r2SCAN predicts that SrZrSi2O7 [C2] has a Cv (T = 50 K) of 26 J/(mol K), a Cv (T = 100 K) of 74 J/(mol K), a Cv (T = 200 K) of 144 J/(mol K), a Cv (T = 298 K) of 187 J/(mol K), a Cv (T = 600 K) of 242 J/(mol K) and a Cv (T = 1000 K) of 262 J/(mol K). r2SCAN predicts that BiScTeO6 [P-31c] has a Cv (T = 50 K) of 32.4 J/(mol K), a Cv (T = 100 K) of 72.0 J/(mol K), a Cv (T = 200 K) of 135.0 J/(mol K), a Cv (T = 298 K) of 171.0 J/(mol K), a Cv (T = 600 K) of 207.9 J/(mol K) and a Cv (T = 1000 K) of 218.7 J/(mol K). r²SCAN+U+rVV10 predicts that MnAgLiI₄ [I4̄, tetragonal] has a Cv (T = 50 K) of 96.6 J/(mol K), a Cv (T = 100 K) of 135.1 J/(mol K), a Cv (T = 200 K) of 161.0 J/(mol K), a Cv (T = 298 K) of 168.0 J/(mol K), a Cv (T = 600 K) of 172.9 J/(mol K) and a Cv (T = 1000 K) of 174.3 J/(mol K). r2SCAN gives K2Na2CeO4 [C2/m] a Cv (T = 50 K) of 37.8 J/(mol K), a Cv (T = 100 K) of 102.6 J/(mol K), a Cv (T = 200 K) of 172.8 J/(mol K), a Cv (T = 298 K) of 197.1 J/(mol K), a Cv (T = 600 K) of 216.9 J/(mol K) and a Cv (T = 1000 K) of 221.4 J/(mol K). r2SCAN predicts that Cs2PtH4 [P42/mnm] has a Cv (T = 50 K) of 60.9 J/(mol K), a Cv (T = 100 K) of 73.5 J/(mol K), a Cv (T = 200 K) of 90.3 J/(mol K), a Cv (T = 298 K) of 105.7 J/(mol K), a Cv (T = 600 K) of 135.8 J/(mol K) and a Cv (T = 1000 K) of 154.7 J/(mol K). r²SCAN+rVV10 gives SrGeSe₂ [Pmc2₁, orthorhombic] a Cv (T = 50 K) of 42.0 J/(mol K), a Cv (T = 100 K) of 74.8 J/(mol K), a Cv (T = 200 K) of 92.0 J/(mol K), a Cv (T = 298 K) of 96.0 J/(mol K), a Cv (T = 600 K) of 98.8 J/(mol K) and a Cv (T = 1000 K) of 99.6 J/(mol K). r²SCAN+U predicts that CoGeTeO₆ [P3̄1c, trigonal] has a Cv (T = 50 K) of 17.1 J/(mol K), a Cv (T = 100 K) of 54.0 J/(mol K), a Cv (T = 200 K) of 118.8 J/(mol K), a Cv (T = 298 K) of 159.3 J/(mol K), a Cv (T = 600 K) of 203.4 J/(mol K) and a Cv (T = 1000 K) of 216.9 J/(mol K). r2SCAN predicts that Ga₂Sr₃O₆ [I4/mmm, tetragonal] has a Cv (T = 50 K) of 38 J/(mol K), a Cv (T = 100 K) of 110 J/(mol K), a Cv (T = 200 K) of 192 J/(mol K), a Cv (T = 298 K) of 228 J/(mol K), a Cv (T = 600 K) of 261 J/(mol K) and a Cv (T = 1000 K) of 270 J/(mol K). r2SCAN predicts that TiCa₂O₄ [Fddd, orthorhombic] has a Cv (T = 50 K) of 17.5 J/(mol K), a Cv (T = 100 K) of 58.8 J/(mol K), a Cv (T = 200 K) of 110.6 J/(mol K), a Cv (T = 298 K) of 135.8 J/(mol K), a Cv (T = 600 K) of 162.4 J/(mol K) and a Cv (T = 1000 K) of 170.1 J/(mol K). r2SCAN gives ZnSiTeO₆ [P3̄1c, trigonal] a Cv (T = 50 K) of 17.1 J/(mol K), a Cv (T = 100 K) of 49.5 J/(mol K), a Cv (T = 200 K) of 108.9 J/(mol K), a Cv (T = 298 K) of 150.3 J/(mol K), a Cv (T = 600 K) of 199.8 J/(mol K) and a Cv (T = 1000 K) of 215.1 J/(mol K). r2SCAN gives Os₃Ba₅O₁₅Cl [P6₃cm, hexagonal] a Cv (T = 50 K) of 151 J/(mol K), a Cv (T = 100 K) of 274 J/(mol K), a Cv (T = 200 K) of 401 J/(mol K), a Cv (T = 298 K) of 473 J/(mol K), a Cv (T = 600 K) of 557 J/(mol K) and a Cv (T = 1000 K) of 581 J/(mol K). In the lab, In2O3 (Ia-3) shows a heat capacity of 92 J/(mol K) (298.15 K). r2SCAN gives In₂O₃ [Pbcn, orthorhombic] a Cv (T = 50 K) of 15.5 J/(mol K), a Cv (T = 100 K) of 42.0 J/(mol K), a Cv (T = 200 K) of 80.5 J/(mol K), a Cv (T = 298 K) of 99.5 J/(mol K), a Cv (T = 600 K) of 117.5 J/(mol K) and a Cv (T = 1000 K) of 122.0 J/(mol K). r2SCAN gives orthorhombic Cu₃Ge a Cv (T = 50 K) of 32.0 J/(mol K), a Cv (T = 100 K) of 69.6 J/(mol K), a Cv (T = 200 K) of 90.4 J/(mol K), a Cv (T = 298 K) of 95.2 J/(mol K), a Cv (T = 600 K) of 98.8 J/(mol K) and a Cv (T = 1000 K) of 99.2 J/(mol K). Experiment gives As2O5 (P212121) a heat capacity of 27.8 cal/(mol K) (298 K). r2SCAN predicts that As2O5 [P41212] has a Cv (T = 50 K) of 12.6 J/(mol K), a Cv (T = 100 K) of 39.9 J/(mol K), a Cv (T = 200 K) of 88.2 J/(mol K), a Cv (T = 298 K) of 118.3 J/(mol K), a Cv (T = 600 K) of 154.7 J/(mol K) and a Cv (T = 1000 K) of 166.6 J/(mol K). r2SCAN gives Fe2SeS3 [Pm] a Cv (T = 50 K) of 8.4 J/(mol K), a Cv (T = 100 K) of 46.2 J/(mol K), a Cv (T = 200 K) of 103.8 J/(mol K), a Cv (T = 298 K) of 126.0 J/(mol K), a Cv (T = 600 K) of 143.4 J/(mol K) and a Cv (T = 1000 K) of 147.0 J/(mol K). r²SCAN+rVV10 predicts that NaSbF4 [P21/c] has a Cv (T = 50 K) of 36.0 J/(mol K), a Cv (T = 100 K) of 73.2 J/(mol K), a Cv (T = 200 K) of 114.0 J/(mol K), a Cv (T = 298 K) of 130.2 J/(mol K), a Cv (T = 600 K) of 144.0 J/(mol K) and a Cv (T = 1000 K) of 147.6 J/(mol K). r²SCAN+rVV10 predicts that IrSF [R3m, rhombohedral] has a Cv (T = 50 K) of 12.6 J/(mol K), a Cv (T = 100 K) of 30.6 J/(mol K), a Cv (T = 200 K) of 54.3 J/(mol K), a Cv (T = 298 K) of 63.9 J/(mol K), a Cv (T = 600 K) of 71.7 J/(mol K) and a Cv (T = 1000 K) of 73.8 J/(mol K). r2SCAN predicts that Hf2(CN2)N2 [P-3m1] has a Cv (T = 50 K) of 21.7 J/(mol K), a Cv (T = 100 K) of 56.0 J/(mol K), a Cv (T = 200 K) of 95.2 J/(mol K), a Cv (T = 298 K) of 119.0 J/(mol K), a Cv (T = 600 K) of 150.5 J/(mol K) and a Cv (T = 1000 K) of 163.1 J/(mol K). r2SCAN gives TiLu₂O₅ [Pnma, orthorhombic] a Cv (T = 50 K) of 24.8 J/(mol K), a Cv (T = 100 K) of 64.8 J/(mol K), a Cv (T = 200 K) of 122.4 J/(mol K), a Cv (T = 298 K) of 153.6 J/(mol K), a Cv (T = 600 K) of 184.8 J/(mol K) and a Cv (T = 1000 K) of 194.4 J/(mol K). r2SCAN gives DyLiP₄O₁₂ [C2/c, monoclinic] a Cv (T = 50 K) of 41 J/(mol K), a Cv (T = 100 K) of 108 J/(mol K), a Cv (T = 200 K) of 212 J/(mol K), a Cv (T = 298 K) of 279 J/(mol K), a Cv (T = 600 K) of 380 J/(mol K) and a Cv (T = 1000 K) of 419 J/(mol K). r²SCAN+U predicts that WZrCa₂O₆ [P2₁/c, monoclinic] has a Cv (T = 50 K) of 27 J/(mol K), a Cv (T = 100 K) of 85 J/(mol K), a Cv (T = 200 K) of 162 J/(mol K), a Cv (T = 298 K) of 199 J/(mol K), a Cv (T = 600 K) of 234 J/(mol K) and a Cv (T = 1000 K) of 244 J/(mol K). r²SCAN+rVV10 predicts that InSiS3 [P-31m] has a Cv (T = 50 K) of 24.5 J/(mol K), a Cv (T = 100 K) of 58.0 J/(mol K), a Cv (T = 200 K) of 93.5 J/(mol K), a Cv (T = 298 K) of 107.5 J/(mol K), a Cv (T = 600 K) of 120.0 J/(mol K) and a Cv (T = 1000 K) of 123.0 J/(mol K). r2SCAN predicts that cubic Rb₂GeF₆ has a Cv (T = 50 K) of 69.3 J/(mol K), a Cv (T = 100 K) of 112.5 J/(mol K), a Cv (T = 200 K) of 163.8 J/(mol K), a Cv (T = 298 K) of 189.9 J/(mol K), a Cv (T = 600 K) of 214.2 J/(mol K) and a Cv (T = 1000 K) of 220.5 J/(mol K). r²SCAN+rVV10 predicts that BaSe₂ [C2/c, monoclinic] has a Cv (T = 50 K) of 39.3 J/(mol K), a Cv (T = 100 K) of 60.3 J/(mol K), a Cv (T = 200 K) of 70.5 J/(mol K), a Cv (T = 298 K) of 72.9 J/(mol K), a Cv (T = 600 K) of 74.4 J/(mol K) and a Cv (T = 1000 K) of 74.7 J/(mol K). Measurements on FeF3 (R-3c) find a heat capacity of 91.002 J/(mol K) (298.15 K). r²SCAN+U predicts that HTB-FeF3 [Cmcm] has a Cv (T = 50 K) of 14.4 J/(mol K), a Cv (T = 100 K) of 38.8 J/(mol K), a Cv (T = 200 K) of 69.2 J/(mol K), a Cv (T = 298 K) of 82.8 J/(mol K), a Cv (T = 600 K) of 94.8 J/(mol K) and a Cv (T = 1000 K) of 98.0 J/(mol K). r2SCAN predicts that GaScAg₂S₄ [I4̄, tetragonal] has a Cv (T = 50 K) of 67.2 J/(mol K), a Cv (T = 100 K) of 115.2 J/(mol K), a Cv (T = 200 K) of 164.8 J/(mol K), a Cv (T = 298 K) of 181.6 J/(mol K), a Cv (T = 600 K) of 195.2 J/(mol K) and a Cv (T = 1000 K) of 197.6 J/(mol K). In the lab, Pd2CaAs2 (I4/mmm) shows a heat capacity of 123 J/(mol K) (300 K, relaxation calorimetry). r2SCAN predicts that Pd₂CaAs₂ [I4/mmm, tetragonal] has a Cv (T = 50 K) of 52.0 J/(mol K), a Cv (T = 100 K) of 92.5 J/(mol K), a Cv (T = 200 K) of 115.0 J/(mol K), a Cv (T = 298 K) of 120.0 J/(mol K), a Cv (T = 600 K) of 123.5 J/(mol K) and a Cv (T = 1000 K) of 124.5 J/(mol K). r2SCAN gives PaCoTlS₃ [Cmcm, orthorhombic] a Cv (T = 50 K) of 55.2 J/(mol K), a Cv (T = 100 K) of 94.8 J/(mol K), a Cv (T = 200 K) of 129.6 J/(mol K), a Cv (T = 298 K) of 139.8 J/(mol K), a Cv (T = 600 K) of 147.0 J/(mol K) and a Cv (T = 1000 K) of 148.8 J/(mol K). r2SCAN gives Ti₂Bi₂Sr₂OF₂ [I4/mmm, tetragonal] a Cv (T = 50 K) of 64.8 J/(mol K), a Cv (T = 100 K) of 131.4 J/(mol K), a Cv (T = 200 K) of 188.1 J/(mol K), a Cv (T = 298 K) of 206.1 J/(mol K), a Cv (T = 600 K) of 219.6 J/(mol K) and a Cv (T = 1000 K) of 222.3 J/(mol K). r2SCAN gives AlZr₃N [Cmcm, orthorhombic] a Cv (T = 50 K) of 18.0 J/(mol K), a Cv (T = 100 K) of 55.5 J/(mol K), a Cv (T = 200 K) of 94.0 J/(mol K), a Cv (T = 298 K) of 108.5 J/(mol K), a Cv (T = 600 K) of 120.0 J/(mol K) and a Cv (T = 1000 K) of 123.0 J/(mol K). r2SCAN gives Y₃NS₃ [Pnma, orthorhombic] a Cv (T = 50 K) of 32.9 J/(mol K), a Cv (T = 100 K) of 86.1 J/(mol K), a Cv (T = 200 K) of 136.5 J/(mol K), a Cv (T = 298 K) of 154.7 J/(mol K), a Cv (T = 600 K) of 168.7 J/(mol K) and a Cv (T = 1000 K) of 172.2 J/(mol K). r2SCAN predicts that ZnNaKO₂ [C2/c, monoclinic] has a Cv (T = 50 K) of 26.0 J/(mol K), a Cv (T = 100 K) of 59.0 J/(mol K), a Cv (T = 200 K) of 94.0 J/(mol K), a Cv (T = 298 K) of 108.0 J/(mol K), a Cv (T = 600 K) of 120.0 J/(mol K) and a Cv (T = 1000 K) of 123.0 J/(mol K).